magnesium silver antimonide MgAgSb in No. 216 / PET-OMAD-S (machine-learned potential) / arithmetic mean of the Voigt and Reuss shear moduli: 15.27 GPa / VRH-averaged elastic modulus E: 42.32 GPa / elastic tensor component C11: 69.17 GPa / elastic tensor component C12: 58.20 GPa / elastic tensor component C44: 29.38 GPa / νH: 0.386; vs measured: MgAgSb (I-4c2): Young's modulus 55 GPa (polycrystal, nanostructure, indentation)
ruthenium iridium oxide RuIrO4 in No. 65 / MACE-MPA-0 (machine-learned potential) / arithmetic mean of the Voigt and Reuss shear moduli: 83.53 GPa / VRH-averaged elastic modulus E: 225.8 GPa / νH: 0.352 / longitudinal wave speed cL in a polycrystal: 6.383 km/s / isotropic aggregate VS: 3.051 km/s / ΘD (elastic): 459.1 K
BeZn3Se4 in P-43m / PET-OMAD-S (machine-learned potential) / arithmetic mean of the Voigt and Reuss shear moduli: 33.55 GPa / VRH-averaged elastic modulus E: 85.85 GPa / Γ-point frequency of the computational cell's topmost phonon branch: 462.6 cm^-1 / ΔH_mix relative to ZnSe (F-43m) and BeSe (F-43m): 13.88 meV per atom / νH: 0.280 / longitudinal wave speed cL in a polycrystal: 4.602 km/s
Zn3Cd3S2Se2Te2 in Pc, 2 + 2 superlattice / Stillinger-Weber (force field) / arithmetic mean of the Voigt and Reuss shear moduli: 30.95 GPa / VRH-averaged elastic modulus E: 79.87 GPa
titanium zirconium chromium nitride TiZrCrN3 in No. 107 / SevenNet-0 (machine-learned potential) / arithmetic mean of the Voigt and Reuss shear moduli: 86.59 GPa / VRH-averaged elastic modulus E: 234.1 GPa / elastic tensor component C11: 431.1 GPa / elastic tensor component C12: 288.4 GPa / elastic tensor component C13: 187.2 GPa / elastic tensor component C33: 286.6 GPa
WMoCSi in No. 156 / MACE-MPA-0 (machine-learned potential) / arithmetic mean of the Voigt and Reuss shear moduli: 86.04 GPa / VRH-averaged elastic modulus E: 229.8 GPa / elastic tensor component C11: 344.5 GPa / elastic tensor component C12: 159.2 GPa / elastic tensor component C13: 187.1 GPa / elastic tensor component C33: 335.6 GPa
ordered Ta0.25Nb0.75C in No. 221 / PET-OMAD-S (machine-learned potential) / arithmetic mean of the Voigt and Reuss shear moduli: 137.8 GPa / VRH-averaged elastic modulus E: 354.8 GPa / Γ-point frequency of the computational cell's topmost phonon branch: 590.1 cm^-1 / ΔH_mix relative to TaC (Fm-3m) and NbC (Fm-3m): -3.333 meV per atom / νH: 0.287 / longitudinal wave speed cL in a polycrystal: 6.944 km/s
ordered Cs0.5Na0.5F in No. 123 / PBEsol / arithmetic mean of the Voigt and Reuss shear moduli: 13.93 GPa / VRH-averaged elastic modulus E: 36.21 GPa / Γ-point frequency of the computational cell's topmost phonon branch: 253.1 cm^-1 / νH: 0.300 / longitudinal wave speed cL in a polycrystal: 3.620 km/s / isotropic aggregate VS: 1.934 km/s
layered alpha-LiAlO2 / PBEsol / arithmetic mean of the Voigt and Reuss shear moduli: 107.2 GPa / VRH-averaged elastic modulus E: 259.0 GPa / elastic tensor component C11: 411.9 GPa / elastic tensor component C12: 88.48 GPa / elastic tensor component C13: 30.71 GPa
potassium zinc phosphide K4ZnP2 in No. 166 / PBEsol / arithmetic mean of the Voigt and Reuss shear moduli: 8.94 GPa / VRH-averaged elastic modulus E: 23.08 GPa / elastic tensor component C11: 33.35 GPa / elastic tensor component C12: 11.04 GPa / elastic tensor component C13: 8.06 GPa / elastic tensor component C33: 45.58 GPa
Ti3Sb in Pm-3n / PET-OMAD-S (machine-learned potential) / arithmetic mean of the Voigt and Reuss shear moduli: 36.01 GPa / VRH-averaged elastic modulus E: 97.48 GPa / elastic tensor component C11: 191.2 GPa / elastic tensor component C12: 70.57 GPa / elastic tensor component C44: 25.16 GPa / νH: 0.353
tetragonal PdO in P42/mmc, at 10 GPa / PBEsol / arithmetic mean of the Voigt and Reuss shear moduli: 30.77 GPa / VRH-averaged elastic modulus E: 88.34 GPa / elastic tensor component C11: 288.4 GPa / elastic tensor component C12: 144.2 GPa / elastic tensor component C13: 225.5 GPa / elastic tensor component C33: 414.5 GPa